compound	space group	system	method	remark	result	experiment
orthorhombic LiMoO2(PO4)	Pbcn	-	HSE	-	computed least direct gap 4.04 eV; computed band gap with spin-orbit coupling 4.04 eV	-
AlB2-type TiB2	P6/mmm	-	GGA-PBEsol	-	density of states within about 0.4 eV of the Fermi level 0.137 states/eV per atom	-
hexagonal Zr6SnSb2	P-62m	-	r²SCAN	-	resistivity times mean free path along worst axis 60.0 ×10⁻¹⁶ Ω m²	-
hexagonal Ta4GaSiC2	P-6m2	-	r²SCAN	-	volume 13.9 Å³/atom	-
tetragonal Y2Pt4AuGa3	P-4m2	-	r²SCAN	-	states at Fermi level with spin-orbit coupling 0.40 per eV per atom	-
triclinic ZnAl2Se3S	P1	conduction-band electrons	r²SCAN+SOC	-	highest power factor over relaxation time (with a coefficient of at least 100 microvolt per K, 300 K) 2.1 ×10¹⁰ W/(m K² s); highest power factor over relaxation time (with a coefficient of at least 100 microvolt per K, 600 K) 24 ×10¹⁰ W/(m K² s)	-
hexagonal Hf3Pd2Zn3	P-62m	-	r²SCAN	-	computed band gap 0.00 eV	-
rhombohedral CdGaSbTe	R3m	ε_biax = +1.5% in the (0001) plane	r²SCAN	-	lowest optical phonon at the zone centre (negative if imaginary) 36.12 cm⁻¹	-
La2FeSnO6	R-3	-	r²SCAN+U	-	electrons per atom (filled shells, La 5d) 1.2; band centre from the valence band top (filled shells, La 5d) -4.27 eV; electrons per atom (filled shells, La 4f) 0.2; band centre from the valence band top (filled shells, La 4f) -3.50 eV; electrons per atom (filled shells, Fe 3d) 6.1; band centre from the valence band top (filled shells, Fe 3d) -3.53 eV	-
hexagonal YWGe3	P63/mmc	-	r²SCAN	-	states at the Fermi level per eV per atom of its element (Y 4d) 0.18; states at the Fermi level per eV per atom of its element (W 5d) 0.56; states at the Fermi level per eV per atom of its element (Ge 4s) 0.014; states at the Fermi level per eV per atom of its element (Ge 4p) 0.11	-
orthorhombic Gd3AlO6	Cmc21	-	r²SCAN	-	free path beyond which half of the heat is carried at 300 K by the Boltzmann equation in r2SCAN 59.8 nm; share of the heat-carrying phonons' scattering that is by four-phonon collisions at 300 K by the Boltzmann equation in r2SCAN 7.0 %	-
GaAl4As5	I-4m2	-	r²SCAN	doubtful	mean electron mass 0.33 m_e	-
O'3-NaNiO2	C2/m	-	r²SCAN+U	-	Neel temperature 26 K; mean field temperature 40 K; Curie Weiss temperature 6.3 K; magnon bandwidth 35 meV; fastest magnon speed 4.9 km/s; slowest magnon speed 2.1 km/s	Néel temperature 20 K (from a peak in the susceptibility, on a powder), Curie-Weiss temperature 36 K (from the magnetic susceptibility, on a powder)
LaNbSi3	I4mm	-	PBEsol with the coupling to phonons	-	Sommerfeld coefficient γ 11.67 mJ/(mol K²)	-
orthorhombic PtGeS	Pca21	p-type transport	HSE06+SOC	-	Seebeck coefficient at 600 K (doping 1e+18 per cm³) 660 μV/K; Seebeck coefficient at 600 K (doping 1e+19 per cm³) 462 μV/K; Seebeck coefficient at 600 K (doping 1e+20 per cm³) 273 μV/K; Seebeck coefficient at 600 K (doping 1e+21 per cm³) 113 μV/K	-
HfS2Br2	P-1	-	r²SCAN+rVV10 shifted to the HSE06 gap	-	refractive index at 589 nm (at 16° from c) 2.31; refractive index at 589 nm (at 20° from a) 2.39; refractive index at 589 nm (at 17° from b) 2.41	-